Task: estimate the DFT (r2SCAN) result for Al2GeS (space group I-42d).
Answer: pressure coefficient of the band gap dE_g/dP -29.8 meV/GPa, calculated volume deformation potential of the band gap aV 2.06 eV, calculated direct-gap volume deformation potential aV 0.76 eV and bulk modulus under hydrostatic loading 69.1 GPa

Task: estimate the r²SCAN+U result for rutile VO2.
Answer: pressure coefficient of the band gap dE_g/dP -4.6 meV/GPa, calculated volume deformation potential of the band gap aV 1.20 eV, calculated direct-gap volume deformation potential aV 0.86 eV, fractional change in magnetic moment per fractional change in volume 0.72 and bulk modulus under hydrostatic loading 264 GPa
Experimentally, VO2 (monoclinic M1, P21/c) has a bulk modulus of 194 GPa (single crystal, 300 K, single-crystal XRD equation of state).